First-principles data

[DFT (PBEsol)] wurtzite InP: mean electron mass = 0.05 m_e; vs measured: InP (P63mc): electron mass = 0.078 m_e (nanostructure, along c, magneto-photoluminescence up to 29 T)
[r2SCAN meta-GGA] TlFeO2 in I-42d: mean electron mass = 0.88 m_e
[mBJ] cubic CdTe, +1.5% equibiaxial strain in (001): mean electron mass = 0.14 m_e; vs measured: unstrained CdTe (zincblende, F-43m): electron mass = 0.11 m_e (300 K)
[r2SCAN meta-GGA] Ta2O5 in Pmm2, -1% equibiaxial strain in (001): mean electron mass = 0.59 m_e